La3MnRu5Sb6 [Cmm2], close pair | r2SCAN+rVV10 (remark: doubtful: it includes the strain energy of another functional's geometry) | pair binding energy (negative = bound) 0.084 eV
W₄Mo₅ [I4/mmm] | r²SCAN | avg. Bader vol. (W) 16.4 Å3 | avg. Bader vol. (Mo) 15.2 Å3
Nb3V3Rh2 [Pmm2] | r²SCAN | R(450 nm) 63 % | R(550 nm) 68 % | R(633 nm) 69 % | R(650 nm) 68 %
TiW3 [Immm] | OFR2 | volume 15.7 A^3/atom
Cs₂Al₂Sb₂O₇ [P-3m1] | r²SCAN | antimony 5p occupation number per atom 1.6 | barycentre of the filled part of the Sb 5p band referenced to the valence band edge Ev -2.70 eV | oxygen 2p occupation number per atom 5.2 | barycentre of the filled part of the O 2p band referenced to the valence band edge Ev -2.03 eV
La₄O₄Se₃ [Amm2], mobile electrons | HSE06 with spin–orbit coupling | (PF/τ)_max (300 K, abs(S) ≥ 100 μV/K) 13 ×10¹⁰ W/(m K² s)
Ba₅H(BO₃)₃ [C222₁] | HSE | theoretical direct band gap 5.11 eV | theoretical Eg^SOC 5.11 eV
Hf₄AuC₂As [P-6m2] | r²SCAN | avg. Bader vol. (Hf) 12.7 Å3 | avg. Bader vol. (Au) 26.4 Å3 | avg. Bader vol. (C) 14.6 Å3 | avg. Bader vol. (As) 22.3 Å3
Cs₃Cr₂H₉ [P6₃/mmc] | r²SCAN | me* in the ab plane 6.5 m₀ | conduction-band effective mass along c 4.8 m₀
RhGe₄ [P3₁21] | r²SCAN (remark: metallic, and in good metals electrons carry most of the heat) | κel at 300 K from the Wiedemann–Franz relation 6.1 W/m-K | Pugh ratio (K/G) 2.00 | vl 4.92 km/s | sound velocity vT (shear mode) 2.70 km/s | Debye sound velocity vD 3.01 km/s | Debye temp. 345 K | minimum lattice thermal conductivity 0.85 W/m-K [experimental value: Debye temperature 340 K (polycrystal, calorimetric, low-temperature specific heat)]
TiNbVAl [F-43m] | r²SCAN | D(EF) 0.33 per eV per atom
germanium, substitutional P, under the most favorable growth conditions for the defect | r2SCAN with HSE06 band edges | defect formation energy with EF halfway between the VBM and CBM 0.58 eV
Cu₃InTe₄ [P3m1] | HSE | theoretical bandgap energy 0.00 eV
Y₅Mg₄Au [P4/mmm] | r²SCAN | D(EF) 0.78 per eV per atom
Ba6MgAu3 [P21/m] | r²SCAN | principal EFG component Vzz at the Mg site -0.47 ×10²¹ V/m² | EFG asymmetry parameter η at the Mg site 0.45 | Mg NQCC (absolute value) 2.26 MHz | highest Mg NQR frequency 0.653 MHz
Zr₅RuSb₂ [I4/mcm] | GGA-PBEsol | heat of formation -0.63 eV per atom
NaNpO₃ [Cc] | r²SCAN | hole effective density of states (Nv) at 300 K 4.2e+20 cm⁻³ | energy separation to the next valence band of the same spin 0.14 eV | absolute VBM↑–VBM↓ separation 1.71 eV
AuIn₃As₂Te₂ [P-4m2] | r²SCAN | volume 30.9 A^3/atom
ZrCu [Cm] | r²SCAN | crystallographic density Dx 7.40 g/cm³ [experimental value: ZrCu (amorphous, metallic glass): density 7.33 g/cm³]
Zr2NbSnS8 [P2/m] | BEEF-vdW | electronic density of states near the Fermi level (within about 0.4 eV) 0.297 states/eV per atom
MgBeS₂ [P-4m2] | r²SCAN | second-order elastic constant C11 134 GPa | second-order elastic constant C12 27.1 GPa | second-order elastic constant C13 58.9 GPa | second-order elastic constant C33 126 GPa | second-order elastic constant C44 39.0 GPa | second-order elastic constant C66 19.9 GPa
rock-salt uranium monoarsenide | r²SCAN | electronic density of states near the Fermi level (within about 0.4 eV) 1.279 states/eV per atom | spin polarisation of the electronic states near the Fermi level 78.16 % | largest atomic spin magnetic moment 2.496 μ_B [experimental value: ordered moment 2.2 μB (for U)]
aluminium nitride, vacancy–S defect pair (v_N–S_N) | r²SCAN (remark: S_N–v_N(+4) may not be converged) | Eb for (S_N–v_N)⁴⁺ formed from S_N⁺ + v_N³⁺ (energy released on pairing) -1.23 eV
MnRu₂Ga [R-3m], -0.75% (10-10) biaxial strain | PBEsol+DMFT | theoretical bandgap energy 0.00 eV
HfTa₂Nb₃C₆ [P4/mmm] | GGA-PBEsol | frequency of the lowest Γ-point optical mode (negative values denote imaginary frequencies) 92.54 1/cm | phonon-limited basal-plane resistivity at 300 K 21.16 μΩ·cm | 300 K lattice-scattering resistivity along c 18.21 μΩ·cm | electron-phonon coupling constant λ 0.748 | electronic mean free path at T = 300 K 4.350 nm
Ca₂HfZrO₆ [P2₁/c], mobile electrons | r2SCAN with spin–orbit coupling | S at carrier concentration 1e+18 cm⁻³ and T = 300 K -497 uV/K | S at carrier concentration 1e+19 cm⁻³ and T = 300 K -303 uV/K | S at carrier concentration 1e+20 cm⁻³ and T = 300 K -145 uV/K | S at carrier concentration 1e+21 cm⁻³ and T = 300 K -75 uV/K
C12H12Br2CdN2O2 [P-1] | r2SCAN+rVV10 | distance between the nearest hydrogen and carbon atoms 1.08 Å | distance between the nearest nitrogen and carbon atoms 1.29 Å | distance between the nearest carbon and oxygen atoms 1.35 Å | C–C nearest-neighbor distance 1.38 Å | distance between the nearest nitrogen and cadmium atoms 2.49 Å | distance between the nearest cadmium and bromine atoms 2.72 Å
melt-quenched amorphous Ta₀.₉₃Hf₀.₀₇O₂.₄₆₅ | r²SCAN (remark: a learned potential made the glass) | static dielectric constant 20.209
Sr₂PdGa₁₀ [I4/mmm] | r²SCAN | Pd NQCC (absolute value) 13.9 MHz | highest Pd NQR frequency 4.18 MHz
Au₃F₈ [P2₁/c] | r2SCAN+rVV10 | maximum phonon wavenumber 624 1/cm | maximum ωLO(Γ) 624 1/cm | first moment of the normalized phonon density of states 266 1/cm | Debye temp. (from avg. phonon frequency) 511 K | widest gap in the phonon density of states 113 1/cm | zero-point energy (ZPE) 49.5 meV per atom
Y3RhIr2 [Cmmm] | r²SCAN | Ir spin moment magnitude (with SOC) 0.17 μ_B
NiAg₃ [P4/nmm] | PBEsol+DMFT | maximum dynamically screened moment of a d shell in the paramagnetic state 0.342 μ_B | largest instantaneous d-shell magnetic moment 1.016 μ_B | QP mass enhancement 1.993